DFT results

1. NaCl-type zinc(II) sulfide: r²SCAN density 4.990 g/cm^3, avg. NN distance rNN 2.531 angstrom, lattice constant a 5.062 angstrom, average nearest-neighbor distance at the 6-coordinate Zn site 2.531 angstrom; vs experiment: ZnS (α, wurtzite, P63mc): density 4.08 g/cm³
2. (010) ordered Hg0.4Zn0.6S0.4Te0.6 surface in No. 44, 6.4 Å thick film: r²SCAN computed VBM–CBM gap 0.75 eV
3. Nb6VRu in No. 139: r²SCAN intraband plasma frequency 5.50 eV, rms band velocity at the Fermi level 5.05 ×10⁵ m/s, bulk resistivity × electron mean free path 8.70 ×10⁻¹⁶ Ω m², lowest plasma frequency ωp 4.15 eV, plasma frequency along the direction where it is highest 6.06 eV, figure of merit ρλ along the optimal transport axis 7.17 ×10⁻¹⁶ Ω m²
4. Na2TiTe3O12 in No. 12: r²SCAN magnitude of CQ(Ti) 11.9 MHz, highest pure quadrupole resonance frequency of titanium 2.38 MHz
5. Ca3Al2O6 (C3A) in No. 139, (103)-oriented surface, top layer 2 O, then Al and Ca, from the bulk band edges: HSE surface ionization energy 5.25 eV
6. NpSe4Cl6 in No. 2: r2SCAN+rVV10 formation energy relative to the convex hull 0.0 meV/atom, cohesive energy 3.28 eV per atom, density 3.97 g/cm^3, formation enthalpy with spin-orbit coupling -1.129 eV per atom
7. BaAgAl in C2/m: r²SCAN real part ε1 of the complex permittivity for 633 nm light -1.2, ε″(633 nm) 16
8. Sr2TiMoO6 in No. 12: r2SCAN+U shifted to the HSE06 gap long-wavelength refractive index 2.46, electronic contribution to the dielectric constant 6.03, index of refraction at 589 nm 2.71, long-wavelength birefringence 0.046, Δn at 589 nm 0.276, optical absorption edge at 1 μm⁻¹ (direct transitions only) 1.05 eV
9. La2Ru2Sn in No. 15: r²SCAN n(La 5d) per atom summed over filled states 2.1, normalized first moment of the occupied La 5d projected density of states about EF -2.13 eV, n(La 4f) per atom summed over filled states 0.2, normalized first moment of the occupied La 4f projected density of states about EF -1.52 eV, n(Ru 4d) per atom summed over filled states 7.4, normalized first moment of the occupied Ru 4d projected density of states about EF -1.99 eV
10. gamma-magnesium dihydride: r²SCAN G 36.5 GPa, Young's modulus 88.4 GPa, Poisson coefficient 0.21, density 1.48 g/cm^3, K 50.9 GPa, A^U 0.19; vs experiment: bulk modulus 44 GPa (295 K); MgH2 (tetragonal, P42/mnm): density 1.45 g/cm³ (298 K)
11. Zn0.6875Cd0.3125S0.8125Te0.1875/ZnSe0.5Te0.5 heterostructure, strained to MgS (001): HSE06 + spin-orbit coupling conduction band offset Ec(ZnSe0.5Te0.5) − Ec(Zn0.6875Cd0.3125S0.8125Te0.1875) 0.598 eV, valence band offset Ev(Zn0.6875Cd0.3125S0.8125Te0.1875) − Ev(ZnSe0.5Te0.5) -0.782 eV, computed bandgap of Zn0.6875Cd0.3125S0.8125Te0.1875 2.096 eV, computed bandgap of ZnSe0.5Te0.5 1.912 eV
12. (001) KMgAs surface in No. 129: the study of adsorption in HSE06+D4 (starting from r2SCAN+rVV10's structures) (remark: at this coverage) energy of adsorption of hydrogen from D4-corrected HSE06 1.30 eV